Experimental results

| formula | unit-cell volume, measured |
|---|---|
| Nd2CuO4 (I4/mmm, Z = 2, 293 K, diffraction) | 190 Å³, or 13.57 Å³ per atom |